First-principles data

In experiments on unstrained TiCo3 (Pm-3m), the volume is 11.38 Å³/atom (diffraction). r²SCAN gives γ′-TiCo₃ (+0.75% biaxial strain in the (001) plane) (remark: doubtful) a volume of 12 Å³/atom.